DFT results

At the r²SCAN with HSE06's shift level, amorphous Se₀.₅₅Ge₀.₄₅ (remark: a learned potential made the glass; this method failed a lab check: Tauc gap, between like materials) shows a calculated band gap energy by the Tauc method of 1.141 eV. At the r²SCAN+rVV10 level, ordered In₀.₅Al₀.₅F₃ (#12) shows a single-crystal elastic constant C44 of 13.3 GPa, a single-crystal elastic constant C55 of 124 GPa, a single-crystal elastic constant C66 of 13.9 GPa, a single-crystal elastic constant C15 of -26.5 GPa, a single-crystal elastic constant C25 of 16.6 GPa and a single-crystal elastic constant C35 of 6.6 GPa. According to r²SCAN, Zr₂Co₂Zn₃ (#12) has an electronic DOS at the Fermi energy of 0.53 per eV per atom. According to r²SCAN with HSE06 band edges, a native zirconium interstitial (Zrᵢ) in Zr₂ON₂ (#1) (remark: further charges may be stable) has a zero-phonon line energy E_ZPL for capture of a hole by the defect with charge +3 of 1.47 eV, an E_rel (h⁺ capture at q = +3) of 0.50 eV, an E_em (radiative h⁺ capture, initial charge +3) of 0.97 eV and a 300 K emission peak width (FWHM) for capture of a VBM hole by the +3 charge state of 0.46 eV. At the r²SCAN level, PrMg12 (I4/mmm) (remark: metallic, and in good metals electrons carry most of the heat) shows a K/μ of 1.29, a longitudinal wave velocity of 5.99 km/s, a shear wave velocity of 3.70 km/s, a mean sound velocity v_m of 4.08 km/s, a Debye temperature θ_D of 421 K and a κ_L,min of 0.90 W m-1 K-1. According to GGA-PBEsol, holmium phosphate (#141) has an isotropic modulus of rigidity of 67.7 GPa, an isotropic Young's modulus of 177 GPa, a polycrystalline Poisson's ratio ν of 0.309, a second-order elastic constant C11 of 288 GPa, a second-order elastic constant C12 of 33.2 GPa and a second-order elastic constant C13 of 102 GPa. Measurements on it find a Young's modulus of 170 GPa (polycrystal, 98% dense) and a Poisson's ratio of 0.299 (polycrystal, 98% dense). According to GGA-PBEsol, Na₂AgCoCl₆ (#164) has a softest optical mode frequency at q = 0 (negative if unstable) of -81.54 cm^-1. At the r²SCAN level, Hf₃NbC₄ (#166) shows a ħω_p (intraband, unscreened) of 4.33 eV, a lowest principal unscreened plasma frequency of 4.06 eV, an energy of the lowest plasmon mode of 21.88 eV, a solar-weighted absorptance of an optically thick sample of 53 %, a daylight transmittance of a 10 nm film of 34 % and a spectral width of the indefinite-permittivity range of 0.00 eV. According to r²SCAN, Y₄Mg₃Ga (#123) has an E_f of -0.25 eV per atom. According to r²SCAN+rVV10 with HSE06 band edges, calcium at the sodium position (CaNa) in Na₁₄Mg₂Te₉ (#147) (Wyckoff site 6g, x = 0.02, y = 0.35, z = 0.09, growth conditions minimizing the defect's E_form) has a formation energy (charge +1, Fermi level at VBM) of -1.38 eV and a formation energy (charge 0, Fermi level at VBM) of 1.58 eV. According to r²SCAN, TiPd₂Zn (#139) has an electric field gradient V_zz at Ti of 0.20 ×10²¹ V/m², an electric field gradient asymmetry η at the titanium nucleus of 0.00, an absolute value of the nuclear quadrupole coupling constant of titanium of 1.17 MHz, a highest Ti NQR frequency of 0.250 MHz, an electric field gradient V_zz at Pd of -2.50 ×10²¹ V/m² and an electric field gradient asymmetry η at the palladium nucleus of 0.00. At the r²SCAN+rVV10 with HSE06 band edges level, the antimony vacancy (VSb) in wurtzite indium antimonide (#186) shows a (+1/-1) transition level above the valence band of 0.20 eV and a (+1/-1) transition level below the conduction band of 0.17 eV. According to BEEF-vdW, SnZnSe₂ (#156) has a harmonic mean of the directional hole effective masses of 0.762 m0. According to r²SCAN, Ti3Ni2Pd2Sb4 (Pm) has a single-crystal elastic constant C11 of 138 GPa, a single-crystal elastic constant C12 of 87.2 GPa, a single-crystal elastic constant C13 of 84.2 GPa, a single-crystal elastic constant C22 of 162 GPa, a single-crystal elastic constant C23 of 103 GPa and a single-crystal elastic constant C33 of 214 GPa. According to r²SCAN+U, In₂V₂O₇ (#8) has an E_f of -2.20 eV per atom. According to HISS, silver at the cadmium position (AgCd) (site 2 of 2) in ordered CdIn₀.₅Al₁.₅O₄ (#8) (1/4 substitution) has a calculated largest energy gap near the Fermi level of 2.143 eV, a calculated highest occupied to lowest unoccupied eigenvalue gap of 2.143 eV, a net μ_spin per cell of 1 Bohr magnetons and a maximum site-projected spin moment of 0.437 Bohr magnetons. At the r²SCAN level, LiCuUS₃ (#63) shows a μ_0M_s of 0.19 T. At the rVV10 level, Sb₆S₃Se₂Te₄ (#8) (P = 3 GPa) (remark: without LO-TO splitting) shows a highest Γ-point phonon frequency of 238 cm^-1. According to r²SCAN, TiPdAg (#107) has an absolute value of the nuclear quadrupole coupling constant of palladium of 95.0 MHz, a highest Pd NQR frequency of 28.5 MHz, an electric field gradient V_zz at Ag of -4.59 ×10²¹ V/m² and an electric field gradient asymmetry η at the silver nucleus of 0.00. At the r²SCAN+rVV10 level, the Si-terminated lanthanum oxyorthosilicate (010)–rhodium (001) interface (remark: this method failed a lab check: a work of adhesion's change between two substrates) shows a work of interfacial separation per unit area of 1.13 J m⁻², an adhesion energy W_ad (capped at twice the metal's surface energy) of 1.13 J m⁻² and a contact angle θ of 129 deg. According to r²SCAN, Na₂Zn₃F₈ (#12) has an atomic volume of 12.9 Å³ per atom. According to r²SCAN, TiZrGe (#46) has an atomic volume of 18.2 Å³ per atom. At the r²SCAN+rVV10 level, Fm-3m Cu(100) on Cmc21 Gd3GaO6(110) shows a closest atomic contact across the interface of 2.08 angstrom and an interfacial dipole of 1.71 eV. At the r²SCAN level, a (210)-oriented surface of Y₃GaC (#221) (half a plane of YGa termination above Y₂C) shows an electron work function of 2.96 eV. At the r²SCAN+rVV10 level, a (110)-oriented surface of In₂Ge₂Te (#141) shows a specific surface energy of 0.65 J m⁻². According to r²SCAN, Dion–Jacobson layered perovskite CsLaNb₂O₇ has a m_n* parallel to the (001) plane of 0.38 m0. According to r²SCAN+U, AgCoRuF6 (P-31c) has an atomic volume of 14.3 Å³ per atom. According to HSE, Ga substituting for B (9-fold site) in Fe3B4 (Immm) (1 in 20) (remark: doubtful) has a substitution energy of 2.50 eV. At the r²SCAN level, RuGa12 (Im-3m) shows a rigidity modulus of 58 GPa and a Young modulus of 142 GPa. According to r²SCAN+rVV10, Rb₂LiGdI₆ (#225) has an E_f of -1.58 eV per atom. At the HSE level, BaSbTe₃ (#19) shows a calculated band gap of 0.86 eV. According to r²SCAN, Ni₃Al₂Sn (#164) has a softest optical mode frequency at q = 0 (negative if unstable) of 105.1 cm^-1.